First-principles data

We ran BEEF-vdW on tetragonal MnBa$_2$Se$_4$ (I4/mmm) (remark: not the ground state) and found that its net magnetization is 0.0 μB per atom. When Ge2Sb2Se5 (P-3m1) is calculated with r2SCANh, the net magnetization is 0.0 μB per atom. When triclinic V$_4$La$_{11}$O$_{26}$ (P$\bar{1}$) is calculated with r2SCAN+U (remark: the magnetic order is undecided), the net magnetization is 0.0 μB per atom. We ran optB86b-vdW on Po2Te (C2) and found that its net magnetization is 0.0 μB per atom. We ran DFT (r2SCAN) on monoclinic Al$_3$CuO$_5$ (C2/m) and found that its net magnetization is 0.0 μB per atom. As measured, Ru2GdSi2 (I4/mmm) has a saturation moment per atom of 1.4 μB (ThCr2Si2-type tetragonal, forced ferromagnetic, single crystal, 5 K, magnetization). We ran DFT (PBEsol) on tetragonal Ru$_2$GdSi$_2$ (I4/mmm) and found that its net magnetization is 1.4 μB per atom. When RbAg₂AsS₄ (I-42m) is calculated with r2SCAN+rVV10, the net magnetization is 0.0 μB per atom. When orthorhombic OsSr$_2$KO$_5$ (Immm) is calculated with DFT (r2SCAN), the net magnetization is 0.0 μB per atom. When cubic CsEuCl$_3$ (cesium europium trichloride) (Pm$\bar{3}$m) is calculated with r2SCAN+rVV10, the net magnetization is 1.4 μB per atom. We ran r2SCAN+U+rVV10 on tetragonal MnTl$_2$CsCl$_5$ (I4/mcm) and found that its net magnetization is 0.0 μB per atom. When tetragonal Li$_2$SrSiO$_4$ (lithium strontium orthosilicate) (I$\bar{4}$2m) is calculated with DFT (r2SCAN), the net magnetization is 0.0 μB per atom. We ran DFT (LDA) on the rhombohedral IrFe$_3$(0001) surface (R$\bar{3}$m) (4.3 Å slab) and found that its net magnetization is 2.2 μB per atom. We ran DFT (r2SCAN) on orthorhombic Rh$_2$V$_3$Nb$_3$ (Pmm2) and found that its net magnetization is 0.0 μB per atom. When Ca2CeN2 (R-3m) is calculated with r2SCAN+rVV10, the net magnetization is 0.1 μB per atom. When orthorhombic AlYSr (Cmcm) is calculated with DFT (r2SCAN), the net magnetization is 0.3 μB per atom. We ran r2SCAN+U on cubic Mn$_3$Zn$_2$O$_8$ (P4$_3$32) and found that its net magnetization is 0.7 μB per atom.